Calculated properties

r2SCAN gives Mg3Sc (P-3m1) (remark: the magnetic order is undecided) a maximum on-site magnetic moment of 0.34 μ_B, a saturation magnetic polarisation Js of 0.07 T, an abs((N_↑ − N_↓)/(N_↑ + N_↓)) at EF of 18 % and an E(lowest non-FM order) − E(FM) of 2 meV per magnetic atom. HSE06 predicts that InLiI2 (P63/mmc) has a calculated VBM–CBM gap of 1.82 eV. r2SCAN gives TaHfC2 (P4/nmm) a lowest optical phonon frequency at Γ (imaginary shown as negative) of 114.0 cm-1. PBEsol gives Ni2Pt3 (P-3m1) a DOS within ~0.2 eV of EF of 1.851 states/eV per atom. PBE gives LuSF (Cmcm) a density of 6.31 g cm⁻³, a signed distance to the hull of all other phases (positive above) of 24 meV/atom and an atomization energy per atom of 5.69 eV per atom. When LuSF (hexagonal β, P63/mmc) is measured, the density is 6.73 g/cm³ (X-ray density). HSE06@PBE predicts that alpha-quartz silica ((0001) biaxial strain, ε = +1.5%) has a calculated lowest direct band-gap energy E_dir of 7.902 eV. As measured, unstrained SiO2 (P42/mnm) has an optical gap of 8.75 eV (single crystal, 290 K, optical absorption threshold). r2SCAN predicts that RbPd2P2 (I4/mmm) has a volume of 22.8 Å³ per atom. HSE06 gives manganese selenide (P-3m1) a calculated VBM–CBM gap of 2.75 eV. Measurements on MnSe (NaCl type, Fm-3m) find a band gap of 2.5 eV. PET-OMAD-S (machine-learned potential) predicts that AgK3Cl4 (Pm-3m) has a volume of 27.2 Å³ per atom. r²SCAN+rVV10 predicts that zinc cyanamide (I-4m2) has a total magnetic moment per atom of 0.00 μB per atom. r²SCAN+rVV10 gives Rh3Os3Pr2B4 (P6/mmm) a density of 12.31 g cm⁻³, a signed distance to the hull of all other phases (positive above) of 86 meV/atom and a N(EF) of 0.52 per eV per atom. r2SCAN predicts that Zr2HfB6 (P6/mmm) has a total magnetic moment per atom of 0.00 μB per atom.